1. neodymium iron borate (#155): hybrid DFT (HSE06) (remark: 4f moments left out) largest sphere-integrated Fe moment magnitude 4.07 μ_B; vs measured: ordered moment = 4.22 μB (for Fe, at 5 K, by neutron diffraction, on a single crystal)
2. kilchoanite (tricalcium disilicate): DFT (r2SCAN) rms displacement of Ca along the a axis at 298 K 0.087 angstrom, u_rms(Ca) along b at 298 K 0.082 angstrom, √⟨u_c²⟩ of Ca at 298 K 0.085 angstrom, rms displacement of Si along the a axis at 298 K 0.072 angstrom, u_rms(Si) along b at 298 K 0.065 angstrom, √⟨u_c²⟩ of Si at 298 K 0.072 angstrom
3. FePd6 (C2/m): DFT (r2SCAN) maximum local magnetic moment 3.59 μ_B, μ0M 0.62 T, magnitude of the spin polarisation of the Fermi-level density of states 61 %
4. Ru2Si on AlGaAs2(110): DFT (r2SCAN) γ_int 0.529 J/m^2
5. Mg-Pt compound MgPt₇ (#225): DFT (r2SCAN) average volume per atom 15 Å3/atom
6. YNb₂O₆ (yttrium niobium oxide) (#62), double counting: following, bands: pbesol, kelvin: 600: PBEsol+DMFT at 600 K DMFT magnetic-ion character of the band-edge states (lesser of the two edge values, 0 if there is no gap or a broad band defines it) 0.00 %
7. HfSi(001)/CeO₂(111) interface: r²SCAN+rVV10 with HSE06 band edges (remark: this method failed a lab check: a barrier's change between two metals on one substrate) barrier height ΦBn 0.73 eV, barrier height ΦBp 2.74 eV
8. Ba₂SrI₆ (barium strontium iodide) (#189): r²SCAN+rVV10 net magnetization 0.0 μB per atom
9. YAg9Bi2 (P-1): DFT (PBEsol) N(E) within ~0.4 eV of EF 0.446 states/eV per atom
10. scandium (#225): DFT (r2SCAN) μ0M 0.42 T, degree of spin polarisation at the Fermi energy 42 %
11. MgCuAs (magnesium copper arsenide) (#129), (100)-oriented surface, terminated by MgCuAs over MgCuAs: DFT (r2SCAN) theoretical surface bandgap Eg 0.00 eV
12. Fe-Pt-In compound FePt₁₂In₃ (#123), neutral indium-on-platinum antisite defect (site 5 of 5), supercell size: 32 atoms, reference: pure elements: DFT (PBEsol) defect formation enthalpy ΔHf -0.5 eV
13. Ba-Al-Bi compound Ba₃Al₂Bi₄ (#15): r²SCAN+rVV10 shear modulus 11.4 GPa, E-modulus 30.4 GPa, Poisson coefficient 0.33, calculated density 6.36 g/cm^3, modulus of hydrostatic compression 29.8 GPa, universal anisotropy index (5G_V/GR + KV/KR − 6) 3.6
14. amorphous Mg0.9Sc0.1O1.05 on 4H-SiC: DFT (r2SCAN) (remark: a learned potential made the glass) density ρ of the insulating film 2.980 g/cm^3, ε∞ of the gate dielectric 3.023
15. Ta-Mn-Ni compound TaMnNi₆ (#123): PET-OMat-S (machine-learned potential) average volume per atom 12 Å3/atom
16. LuOs2Si2 (I4/mmm): DFT (r2SCAN) formation enthalpy -0.7 eV atom⁻¹
17. ScAsS₃ (#62), substitutional magnesium on the scandium site, at the allowed chemical potentials that minimize its formation energy: r²SCAN+rVV10 with HSE06 band edges ΔHf (EF = E_VBM + Eg/2) 0.72 eV
18. MoCoB (Pnma), neutral Mo vacancy, Mo-rich: DFT (r2SCAN) defect formation energy (no ionic relaxation) 4.28 eV
19. anhydrous cesium alum (#164): r²SCAN shifted to the HSE06 gap photon energy at which the direct absorption coefficient reaches 1 μm⁻¹ 9.00 eV, theoretical absorption threshold measured from the band-gap energy 1.44 eV, photon energy at which the direct absorption coefficient reaches 10 μm⁻¹ 9.66 eV, α_dir(589 nm) 0.00 per μm, photovoltaic efficiency limit of a 0.5 μm film from direct optical transitions 0.0 %
20. Sr₅(BO₃)₃Cl (#20): DFT (r2SCAN) pressure coefficient of the band gap dE_g/dP 57.4 meV/GPa, theoretical bandgap volume deformation potential αV -4.51 eV, theoretical direct-gap volume deformation potential aV -4.87 eV, modulus of hydrostatic compression 78.6 GPa
21. Li₂TlAsS₄ (#121): DFT (PBEsol) (remark: doubtful) hole effective mass mh* harmonically averaged over directions 0.693 m0
22. Ir-Rh-Pt compound IrRh₃Pt₁₂ (#44): DFT (r2SCAN) N(E) within ~0.4 eV of EF 1.533 states/eV per atom
23. BaAgZn (P63/mmc): DFT (r2SCAN) average volume per atom 29 Å3/atom
24. La-Mg-Ga compound LaMg₅Ga₃ (#63): DFT (r2SCAN) reflectance trough wavelength 570 nm, reflectivity at the bottom of the spectral dip 60 %